PBEsol+DMFT gives La3Ru2Ge3 (space group C2/m) an electronic specific heat coefficient of 11.832 mJ/(mol K²).

PBEsol+DMFT predicts that iron digermanide (FeGe2) (space group P42/mnm) has an electronic specific heat coefficient of 0.582 mJ/(mol K²).

PBEsol+DMFT predicts that CoPtNi2Al2 (space group P4mm) has an electronic specific heat coefficient of 22.404 mJ/(mol K²).

PBEsol+DMFT predicts that V4CN (space group P-3m1) has an electronic specific heat coefficient of 10.728 mJ/(mol K²).

PBEsol+DMFT gives Co5Ru4Ni (space group P3m1) an electronic specific heat coefficient of 85.73 mJ/(mol K²).

PBEsol+DMFT gives a (100) slab of MoCo3 (space group Pmmn) (6.0 Å thick film) an electronic specific heat coefficient of 44.12 mJ/(mol K²).

PBEsol+DMFT predicts that Sc2RuNi (space group P4/mmm) has an electronic specific heat coefficient of 3.692 mJ/(mol K²).

PBEsol+DMFT predicts that MnP-type NiSi (space group Pnma) has an electronic specific heat coefficient of 1.180 mJ/(mol K²). When NiSi (Pnma) is measured, the Sommerfeld coefficient is 1.73 mJ/(mol K²).

PBEsol+DMFT gives CoW (space group Pm-3m) (at the lattice parameters of CoFe) an electronic specific heat coefficient of 8.750 mJ/(mol K²).

PBEsol+DMFT predicts that RhPtGe2 (space group Pmn21) has an electronic specific heat coefficient of 1.616 mJ/(mol K²).

PBEsol+DMFT predicts that TiTa (space group P21/m) has an electronic specific heat coefficient of 7.414 mJ/(mol K²).

PBEsol+DMFT gives Ni5Cu (space group P4/mmm) (on the lattice of Ni5Ag) an electronic specific heat coefficient of 157.08 mJ/(mol K²).

PBEsol+DMFT gives a (100) slab of YNbAsO (space group P4/nmm) (5.9 Å thick film) an electronic specific heat coefficient of 14.272 mJ/(mol K²).

PBEsol+DMFT gives the (10-11) surface of Pd2AuSi4 (space group R-3m) (10.0 Å film) an electronic specific heat coefficient of 4.865 mJ/(mol K²).

PBEsol+DMFT gives hexagonal FeGe (space group P6/mmm) (+3% uniaxial strain along [0001], other dimensions held) an electronic specific heat coefficient of 54.20 mJ/(mol K²). Experimentally, FeGe (P213) has a Sommerfeld coefficient of 10.6 mJ/(mol K²) (at low temperatures, from the heat capacity, on single crystals).

PBEsol+DMFT gives HfTiGe (space group Fmmm) an electronic specific heat coefficient of 8.322 mJ/(mol K²).

PBEsol+DMFT predicts that V3CN2 (space group Immm) has an electronic specific heat coefficient of 13.176 mJ/(mol K²).

PBEsol+DMFT predicts that Sr2RhGa (space group R3m) has an electronic specific heat coefficient of 7.272 mJ/(mol K²).

PBEsol+DMFT predicts that MoNi4 (space group R-3m) has an electronic specific heat coefficient of 62.80 mJ/(mol K²).

PBEsol+DMFT predicts that Sc2TiN3 (space group Immm) (at the lattice parameters of Sc2ZrN3) has an electronic specific heat coefficient of 4.224 mJ/(mol K²).

PBEsol+DMFT predicts that MnCu3Al6 (space group P3m1) has an electronic specific heat coefficient of 27.08 mJ/(mol K²).

PBEsol+DMFT predicts that a (10-10) slab of iron tetraboride (FeB4) (space group P63/mmc) (7.4 Å thick film) has an electronic specific heat coefficient of 12.565 mJ/(mol K²).

PBEsol+DMFT gives cubic BaNbO3 (at 5 GPa) an electronic specific heat coefficient of 4.165 mJ/(mol K²).

PBEsol+DMFT gives Ta2NbMo3 (space group R-3m) an electronic specific heat coefficient of 9.906 mJ/(mol K²).